DFT results

Q: What does r²SCAN give for Pr2ScRhO6 (P21/c) (remark: 4f levels left out)?
A: The energy above hull is 0.0 meV/atom and the density is 6.89 g/cm³.

Q: What does r2SCAN+U give for LiCdMnCl$_{6}$ (P4$_{2}$nm, tetragonal)?
A: The energy above hull is 42 meV/atom and the density is 3.07 g/cm³.

Task: estimate the r²SCAN result for K$_{4}$U$_{3}$TiN$_{8}$ (C2, monoclinic).
Answer: energy above hull 35 meV/atom, cohesive energy 5.09 eV/atom, density 6.53 g/cm³ and formation energy with spin-orbit coupling -1.199 eV/atom

Q: What does r²SCAN give for Pr$_{6}$N$_{3}$S$_{4}$Br (Pnma, orthorhombic) (remark: 4f levels left out)?
A: The energy above hull is 0.0 meV/atom and the density is 5.59 g/cm³.

Q: What does r2SCAN+rVV10 give for BeCl$_{2}$·4H$_{2}$O (P2$_{1}$/c, monoclinic)?
A: The energy above hull is 0.0 meV/atom, the cohesive energy is 3.74 eV/atom and the density is 1.58 g/cm³.

Q: What does r²SCAN give for Na4MgH6 (Cc)?
A: The energy above hull is 65 meV/atom, the cohesive energy is 2.05 eV/atom and the density is 1.27 g/cm³.

Experiment gives Ag3SbS3 (R3c) a density of 5.89 g/cm³ (pyrargyrite, natural mineral, specific gravity) and a formation enthalpy of -141 kJ/mol (at 298 K, by electromotive force measurements).
Q: What does r2SCAN+rVV10 give for pyrargyrite (Ag$_{3}$SbS$_{3}$)?
A: The energy above hull is 15 meV/atom, the cohesive energy is 3.27 eV/atom, the density is 5.86 g/cm³ and the formation energy with spin-orbit coupling is -0.191 eV/atom.

In experiments on BaO2 (tetragonal, I4/mmm), the density is 5.43 g/cm³.
Q: What does r²SCAN give for BaO$_{2}$ (P2$_{1}$/c, monoclinic)?
A: The energy above hull is 73 meV/atom, the cohesive energy is 4.59 eV/atom and the density is 5.31 g/cm³.

Task: estimate the r2SCAN+U result for NaCo(CO3)2 (R-3).
Answer: energy above hull 0.0 meV/atom and density 3.46 g/cm³

Task: estimate the r2SCAN+rVV10 result for C$_{26}$H$_{20}$N$_{2}$O$_{8}$ (P-1, triclinic).
Answer: energy above hull 191 meV/atom, cohesive energy 5.30 eV/atom and density 1.56 g/cm³

Q: What does r2SCAN+rVV10 give for C₁₃H₇CdNO₅ (P1̄)?
A: The energy above hull is 214 meV/atom, the cohesive energy is 5.44 eV/atom and the density is 2.28 g/cm³.

Task: estimate the r²SCAN result for Ba3AgSbO6 (R-3c).
Answer: energy above hull 0.0 meV/atom, cohesive energy 4.88 eV/atom, density 6.61 g/cm³ and formation energy with spin-orbit coupling -2.274 eV/atom